1. A15 Nb3Ir, -0.5% biaxial strain in the (001) plane: DFT-PBEsol lowest optical phonon frequency at Γ (imaginary shown as negative) 108.9 1/cm
2. stannite-type Cu2ZnGeTe4: DFT-PBEsol lowest optical phonon frequency at Γ (imaginary shown as negative) 51.39 1/cm, mean phonon thermal conductivity κ_ph at a temperature of 300 K 10.49 W/(m·K), lattice contribution to the thermal conductivity normal to the c axis at 300 K 10.93 W/(m·K), phonon thermal conductivity along the c-axis at 300 K 9.592 W/(m·K), average lattice thermal conductivity of the isotopically pure crystal at 300 K 10.78 W/(m·K); vs experimental value: thermal conductivity 3.8 W/(m K) (295 K, less the electrons' part, room-temperature lattice conductivity)
3. TaNbBi2 (Pmm2), +2% biaxial strain in the (010) plane: N12 lowest optical phonon frequency at Γ (imaginary shown as negative) 40.95 1/cm
4. Sr4MgSe5 (No. 166): DFT-PBEsol lowest optical phonon frequency at Γ (imaginary shown as negative) 48.29 1/cm, average ε_∞ 5.734, mean phonon thermal conductivity κ_ph at a temperature of 300 K 3.423 W/(m·K), lattice contribution to the thermal conductivity normal to the c axis at 300 K 3.144 W/(m·K), phonon thermal conductivity along the c-axis at 300 K 3.981 W/(m·K), average lattice thermal conductivity of the isotopically pure crystal at 300 K 3.489 W/(m·K)